Calculated properties

- CaTl3 (Pm-3m, #221): DFT (PBEsol) lowest optical phonon at the zone centre (negative if imaginary) 52.25 cm⁻¹, mean linear thermal expansion coefficient at 300 K 27.80 10⁻⁶/K, mean Grüneisen parameter at 300 K 2.128, heat capacity at constant pressure at 300 K 105.20 J/(mol K), entropy at 298.15 K 219.72 J/(mol K)
- SrAlSiH (P3m1, #156): DFT (PBEsol) lowest optical phonon at the zone centre (negative if imaginary) 159.2 cm⁻¹, mean linear thermal expansion coefficient at 300 K 13.05 10⁻⁶/K, thermal expansion coefficient across the c axis at 300 K 7.086 10⁻⁶/K, thermal expansion coefficient along the c axis at 300 K 24.98 10⁻⁶/K, mean Grüneisen parameter at 300 K 1.154, heat capacity at constant pressure at 300 K 73.96 J/(mol K)
- WSiC2 (P63mc): DFT (PBEsol) lowest optical phonon at the zone centre (negative if imaginary) 57.54 cm⁻¹, mean linear thermal expansion coefficient at 300 K 2.513 10⁻⁶/K, mean Grüneisen parameter at 300 K 0.720, heat capacity at constant pressure at 300 K 68.56 J/(mol K), entropy at 298.15 K 75.60 J/(mol K)
- cubic CdF2, pressure: 2.5 GPa: PET-OMAD-S (machine-learned potential) lowest optical phonon at the zone centre (negative if imaginary) 232.2 cm⁻¹, mean linear thermal expansion coefficient at 300 K 17.54 10⁻⁶/K, mean Grüneisen parameter at 300 K 2.160, heat capacity at constant pressure at 300 K 69.18 J/(mol K), entropy at 298.15 K 82.20 J/(mol K); vs experimental value: CdF2 (Fm-3m) at ambient pressure: Grüneisen parameter 2.45, heat capacity 66.9 J/(mol K) (298.15 K), standard entropy 77.4 J/(mol K) (single crystal, 298 K); CdF2 (fluorite, Fm-3m) at ambient pressure: linear thermal expansion coefficient 22 10⁻⁶/K (single crystal, 295 K)
- PdS (P42/mmc, #131): PET-OMAD-S (machine-learned potential) lowest optical phonon at the zone centre (negative if imaginary) 120.4 cm⁻¹, mean linear thermal expansion coefficient at 300 K 8.726 10⁻⁶/K, thermal expansion coefficient across the c axis at 300 K 15.28 10⁻⁶/K, thermal expansion coefficient along the c axis at 300 K -4.390 10⁻⁶/K, mean Grüneisen parameter at 300 K 1.198, heat capacity at constant pressure at 300 K 44.36 J/(mol K); vs experimental value: PdS (P42/m): heat capacity 10.374 cal/(mol K) (298 K)
- scheelite-type BaWO4 (I41/a): PET-OMAD-S (machine-learned potential) lowest optical phonon at the zone centre (negative if imaginary) 57.91 cm⁻¹, mean linear thermal expansion coefficient at 300 K 12.24 10⁻⁶/K, mean Grüneisen parameter at 300 K 1.115, heat capacity at constant pressure at 300 K 118.68 J/(mol K), entropy at 298.15 K 158.10 J/(mol K); vs experimental value: linear thermal expansion coefficient 4.43 10⁻⁶/K (scheelite, in the basal plane, 303 K, X-ray powder diffraction), heat capacity 133.8 J/(mol K) (298 K), standard entropy 154.1 J/(mol K) (298 K)
- InGa2AlAs4 (I-42m, #121): PET-OMAD-S (machine-learned potential) lowest optical phonon at the zone centre (negative if imaginary) 58.18 cm⁻¹, mean linear thermal expansion coefficient at 300 K 5.178 10⁻⁶/K, mean Grüneisen parameter at 300 K 0.593, heat capacity at constant pressure at 300 K 186.08 J/(mol K), entropy at 298.15 K 275.68 J/(mol K)
- CuPt (P-6m2, #187): PET-OMAD-S (machine-learned potential) lowest optical phonon at the zone centre (negative if imaginary) 93.67 cm⁻¹, mean linear thermal expansion coefficient at 300 K 12.95 10⁻⁶/K, thermal expansion coefficient across the c axis at 300 K 12.82 10⁻⁶/K, thermal expansion coefficient along the c axis at 300 K 13.20 10⁻⁶/K, mean Grüneisen parameter at 300 K 2.647, heat capacity at constant pressure at 300 K 49.38 J/(mol K)
- full-Heusler ScPd2Sn: DFT (PBEsol) lowest optical phonon at the zone centre (negative if imaginary) 79.53 cm⁻¹, mean linear thermal expansion coefficient at 300 K 15.05 10⁻⁶/K, mean Grüneisen parameter at 300 K 2.723, heat capacity at constant pressure at 300 K 101.04 J/(mol K), entropy at 298.15 K 166.92 J/(mol K)
- khatyrkite (Al2Cu), pressure: 1.5 GPa: PET-OMAD-S (machine-learned potential) lowest optical phonon at the zone centre (negative if imaginary) 136.7 cm⁻¹, mean linear thermal expansion coefficient at 300 K 16.66 10⁻⁶/K, thermal expansion coefficient across the c axis at 300 K 16.31 10⁻⁶/K, thermal expansion coefficient along the c axis at 300 K 17.38 10⁻⁶/K, mean Grüneisen parameter at 300 K 2.038, heat capacity at constant pressure at 300 K 70.83 J/(mol K); vs experimental value: Al2Cu (I4/mcm) at ambient pressure: linear thermal expansion coefficient 16.1 10⁻⁶/K, heat capacity 73.56 J/(mol K) (290 to 373 K, mean over 17-100 C)
- MgCdTe2 (P3m1): PET-OMAD-S (machine-learned potential) lowest optical phonon at the zone centre (negative if imaginary) 24.82 cm⁻¹, mean linear thermal expansion coefficient at 300 K 4.837 10⁻⁶/K, thermal expansion coefficient across the c axis at 300 K 6.171 10⁻⁶/K, thermal expansion coefficient along the c axis at 300 K 2.168 10⁻⁶/K, mean Grüneisen parameter at 300 K 0.465, heat capacity at constant pressure at 300 K 95.92 J/(mol K)
- cubic perovskite CsCaF3 (Pm-3m): DFT (PBEsol) lowest optical phonon at the zone centre (negative if imaginary) 84.26 cm⁻¹, mean linear thermal expansion coefficient at 300 K 17.12 10⁻⁶/K, mean Grüneisen parameter at 300 K 1.306, heat capacity at constant pressure at 300 K 116.85 J/(mol K), entropy at 298.15 K 170.35 J/(mol K)
- Ga2NP (R3m, #160): DFT (PBEsol) lowest optical phonon at the zone centre (negative if imaginary) 95.31 cm⁻¹, mean linear thermal expansion coefficient at 300 K 6.343 10⁻⁶/K, thermal expansion coefficient across the c axis at 300 K 7.558 10⁻⁶/K, thermal expansion coefficient along the c axis at 300 K 3.912 10⁻⁶/K, mean Grüneisen parameter at 300 K 0.956, heat capacity at constant pressure at 300 K 83.08 J/(mol K)
- Li2O (Fm-3m, #225): DFT (PBE) lowest optical phonon at the zone centre (negative if imaginary) 420.6 cm⁻¹, mean linear thermal expansion coefficient at 300 K 21.48 10⁻⁶/K, mean Grüneisen parameter at 300 K 1.451, heat capacity at constant pressure at 300 K 54.96 J/(mol K), entropy at 298.15 K 38.67 J/(mol K); vs experimental value: linear thermal expansion coefficient 33.6 10⁻⁶/K (300 to 1280 K, mean linear coefficient), heat capacity 54.18 J/(mol K) (298.15 K), standard entropy 37.57 J/(mol K) (298 K)
- AlB2-type ZrB2 (P6/mmm): PET-OMAD-S (machine-learned potential) lowest optical phonon at the zone centre (negative if imaginary) 441.5 cm⁻¹, mean linear thermal expansion coefficient at 300 K 6.010 10⁻⁶/K, thermal expansion coefficient across the c axis at 300 K 3.978 10⁻⁶/K, thermal expansion coefficient along the c axis at 300 K 10.07 10⁻⁶/K, mean Grüneisen parameter at 300 K 1.452, heat capacity at constant pressure at 300 K 50.16 J/(mol K); vs experimental value: linear thermal expansion coefficient 6.8 10⁻⁶/K (coating material), linear thermal expansion coefficient 6.66 10⁻⁶/K (in the basal plane, 300 to 1073 K, push-rod dilatometry), linear thermal expansion coefficient 5.9 10⁻⁶/K (hexagonal, along c, 298 to 1273 K), heat capacity 48.2 J/(mol K) (C32, 298 K)
- FeSi-type RuSi (P213): DFT (PBEsol) lowest optical phonon at the zone centre (negative if imaginary) 162.3 cm⁻¹, mean linear thermal expansion coefficient at 300 K 5.643 10⁻⁶/K, mean Grüneisen parameter at 300 K 1.417, heat capacity at constant pressure at 300 K 43.22 J/(mol K), entropy at 298.15 K 44.90 J/(mol K)